Formula, Space group, System, Functional, Remark, Result, expt.
Ni2MnAl, I4/mmm, -, r²SCAN, -, heat of formation -0.51 eV/atom, "Ni2MnAl (alloy, Pm-3m): formation enthalpy = -128 kJ/mol (high-temperature direct reaction calorimetry)"
MgY2Te4, R-3m, -, r2SCAN+rVV10, -, V/N 32.5 A^3/atom, -
PbCsCl2F, Amm2, -, r2SCAN+rVV10, without LO-TO splitting, highest Γ-point phonon frequency 245 cm-1, -
TlI, Fm-3m, -, the RPA on two polymorphs (on PBEsol's orbitals), -, ΔE_RPA (this structure minus the other) 6 meV/atom, -
Cu, -, "(001) biaxial strain, ε = +2.25%", GGA-PBEsol, -, density of states within about 0.2 eV of the Fermi energy 0.300 states/eV per atom; average electron speed at the Fermi level 10.83 10⁵ m/s; Drude plasma energy ħω_p averaged over directions 9.018 eV; in-plane Drude plasma frequency 9.030 eV; intraband plasma frequency ωp (E ∥ c) 8.994 eV; orientationally averaged ρλ figure of merit 6.578 10⁻¹⁶ Ω m², "unstrained Cu (Fm-3m): plasma energy = 9.04 eV (unscreened Drude value), plasma energy = 8.88 eV (Drude fit to measured dielectric function), plasma energy = 9 eV (approximate, Drude plasma energy)"
Cd2MgSc, Fm-3m, -, GGA-PBEsol, -, minimum eigenvalue of the electron-phonon resistivity tensor ρe-ph at 300 K 10.11 μΩ cm; electrical resistivity anisotropy ratio (max/min) 1.00; phonon-limited electrical resistivity at 77 K from the Ziman formula 1.82 μΩ cm; temperature coefficient of the phonon-limited resistivity at 300 K 0.355 % per K; Drude relaxation time at 300 K 18.4 fs; Drude plasma frequency ωp from PBEsol 5.13 eV, -
FeCuF6, P2_1/c, transition: Curie, "PBE+U linear response, Monte Carlo", -, Curie temperature from linear response 589 K, -
Ba2SiO3S, Cmc2_1, -, GGA-PBE, -, net magnetization 0.00 Bohr magnetons per atom, -
CsRbI2, P4/mmm, -, PET-OMAD-S (machine-learned potential), -, V/N 52.4 A^3/atom, -
KGeSiH, P2_1/m, -, r²SCAN, -, V/N 20.8 A^3/atom, -
AgSbO3, C2/m, -, DD-r2SCANH with spin-orbit coupling, -, theoretical bandgap 2.59 eV, "AgSbO3 (ilmenite, R-3): band gap = 2.5 eV (ceramic, 300 K, spectroscopic ellipsometry)"
Ga3Nb3Ti2, I4/m, -, "r2SCAN, from the Fermi surface", -, direction-averaged plasma frequency 2.81 eV, -